First-principles data

Q: What does r2SCANh give for BeSiP₂ [I4̄2d]?
A: The computed widest gap near the Fermi level is 1.962 eV and the computed gap between filled and empty levels is 1.962 eV.

Q: What does DFT (r2SCAN) give for Fe₃NiN [Pm3̄m]?
A: The nearest neighbours (Fe–N) is 1.88 Å and the nearest neighbours (Fe–Ni) is 2.66 Å.

Task: estimate the DFT (r2SCAN) result for Zr₃PdPt₂Zn₂In [Amm2].
Answer: energy of formation -0.84 eV/atom

Task: estimate the DFT (r2SCAN) result for CaMg₄Ga₂ [P4₂/mnm].
Answer: nearest neighbours (Mg–Ga) 2.78 Å and nearest neighbours (Ca–Ga) 3.31 Å

Task: estimate the DFT (r2SCAN) result for Sc₃Ti₃C₄ [P3̄m1].
Answer: shear modulus 95 GPa and Young's modulus 230 GPa

Q: What does r2SCAN+rVV10 give for the (110) surface of AgCd2InS4 [I-42m] (ending in Cd2S2 over AgInS2, from the bulk band edges)?
A: The surface ionization energy is 6.11 eV.

Q: What does r2SCAN + spin-orbit coupling give for LiTaO₃ [C2/m]?
A: The valence spin splitting is 0.00 meV, the valence spin splitting coefficient α is 0.00 eV Å, the conduction spin splitting is 0.00 meV and the conduction spin splitting coefficient α is 0.00 eV Å.

Task: estimate the DFT (r2SCAN) result for Na₂CdSnS₄ [I4̄].
Answer: net moment 0.00 μB/atom

Task: estimate the r2SCAN+rVV10 with HSE06 band edges result for a cubic LiCl(100)/tetragonal Ba₂ZrO₄(001) stack.
Answer: valence offset (film less substrate) -0.332 eV and conduction offset (film less substrate) 2.95 eV

Q: What does HSE06 + spin-orbit coupling give for Ge/AlAs0.5625P0.4375 on Ge(110)?
A: The hole barrier from the first layer into the second is 1.398 eV, the computed first layer's gap is 0.716 eV and the computed second layer's gap is 1.990 eV.

Q: What does r2SCAN+rVV10 give for alpha-BaZr(PO₄)₂ [C2/m]?
A: The energy of formation is -3.12 eV/atom.

Q: What does DFT (r2SCAN) give for Ba3Sc2WO9 [P-3m1]?
A: The rms displacement along one axis at 0 K (Ba) is 0.036 Å, the rms displacement along one axis at 0 K (Sc) is 0.039 Å, the rms displacement along one axis at 0 K (W) is 0.025 Å and the rms displacement along one axis at 0 K (O) is 0.060 Å.

Task: estimate the r2SCAN with HSE06 band edges result for a Zr-on-Sc substitution in ScTiSbO₆ [P3̄1c] (in the growth that favours it most).
Answer: formation energy with Fermi level in mid gap -0.67 eV

Q: What does MACE-MPA-0 (machine-learned potential) give for MnSbS₂Br [C2/m] (-2% biaxial strain in the (001) plane)?
A: The volume is 23.7 Å³/atom.
When unstrained MnSbS2Br (C2/m) is measured, the volume is 23.38 Å³/atom (diffraction).

Q: What does hybrid DFT (HSE06) give for BiNiO₃ [R3]?
A: The computed band gap is 1.62 eV.
Experimentally, BiNiO3 (triclinic distorted perovskite, P-1) has a band gap of 1.1 eV (powder, soft X-ray emission and absorption).

Q: What does r2SCANh give for 1T-HfTe₂?
A: The computed least direct gap is 1.24 eV.

Task: estimate the DFT (r2SCAN) result for TlCuZrF7 [Cmcm].
Answer: volume 14.8 Å³/atom

Task: estimate the DFT (r2SCAN) result for Ca3CoIn3Sn2 [P-62m].
Answer: quadrupole coupling size (Co) 59.8 MHz, highest NQR line (Co) 12.8 MHz, field gradient Vzz (In) -8.48 ×10²¹ V/m², field gradient's asymmetry (In) 0.30, quadrupole coupling size (In) 158 MHz and highest NQR line (In) 26.2 MHz

Task: estimate the DFT (r2SCAN) result for Ca₄AgAu₃ [I4/mmm].
Answer: states at the Fermi level 0.71 per eV per atom

Q: What does DFT (r2SCAN) give for Sc₃ZnIn₂ [P4/mmm] (remark: metallic, and in good metals electrons carry most of the heat)?
A: The bulk over shear modulus is 1.91, the longitudinal sound speed is 4.76 km/s, the transverse sound speed is 2.64 km/s, the mean sound speed is 2.95 km/s, the Debye temperature is 318 K and the minimum lattice thermal conductivity is 0.74 W/(m K).

Q: What does DFT (PBEsol) give for V₂NAs [P6₃/mmc]?
A: The elastic constant C33 is 369.0 GPa, the elastic constant C44 is 124.6 GPa, the Poisson's ratio (Hill average) is 0.299, the longitudinal speed of sound in a polycrystal is 7.213 km/s, the transverse speed of sound in a polycrystal is 3.861 km/s and the elastic Debye temperature is 571.1 K.

Task: estimate the DFT (r2SCAN) result for Y2Au6In [P-3m1].
Answer: volume 21.1 Å³/atom

Task: estimate the DFT (r2SCAN) result for YbRhGe [Pnma].
Answer: permittivity at 633 nm (ε1) -1.7 and permittivity at 633 nm (ε2) 15

Task: estimate the DFT (r2SCAN) result for a Lu₂Ni₂Al(011) slab [Immm] (no spin).
Answer: surface energy 1.55 J/m2

Task: estimate the r2SCAN with HSE06 band edges result for the F vacancy in Al₂Sn(BO₃)₂F₂ [I4₁/amd].
Answer: zero phonon line (hole capture at charge 0) 3.98 eV, relaxation energy (hole capture at charge 0) 2.16 eV, mean phonon energy (hole capture at charge 0) 64 meV, lower bound on the Huang Rhys factor (hole capture at charge 0) 33.8, classical barrier to nonradiative capture (hole capture at charge 0) 0.38 eV and emission peak if radiative (hole capture at charge 0) 1.82 eV

Q: What does DFT (r2SCAN) give for Sr₃MgO [Pm3̄m] (remark: the magnetic order is undecided)?
A: The net moment is 0.07 μB/atom.

Task: estimate the DFT (r2SCAN) result for La₅Au₂Ga [I4/mcm].
Answer: net spin moment (with spin-orbit coupling) 0.96 μB per formula unit

Q: What does DFT (r2SCAN) give for a TaW₂Ge(001) slab [P4/nmm]?
A: The work function is 4.54 eV.

Task: estimate the vdW-DF3-opt1 result for CaPtAs₂O₈ [C2/m] (+1% biaxial strain in the (001) plane).
Answer: computed smallest direct gap 1.583 eV

Q: What does r2SCAN+rVV10 give for a fcc Pt(111)/trigonal Ag₂BaS₂(0001) junction?
A: The shortest distance across is 2.38 Å and the interface dipole is 1.13 eV.

Task: estimate the r2SCAN+U result for Ag₂FeF₅ [Immm].
Answer: vibrational free energy (50 K) 40 meV/atom, vibrational free energy (100 K) 36 meV/atom, vibrational free energy (200 K) 18 meV/atom, vibrational free energy (600 K) -135 meV/atom and vibrational free energy (1000 K) -361 meV/atom

Q: What does DFT (r2SCAN) give for Y₂Pd₄P₃ [I4̄m2]?
A: The plasma frequency is 2.89 eV, the rms Fermi velocity is 5.07 ×10⁵ m/s, the resistivity times mean free path is 33.6 ×10⁻¹⁶ Ω m², the lowest plasma frequency is 0.88 eV, the highest plasma frequency is 3.48 eV and the resistivity times mean free path along best axis is 23.4 ×10⁻¹⁶ Ω m².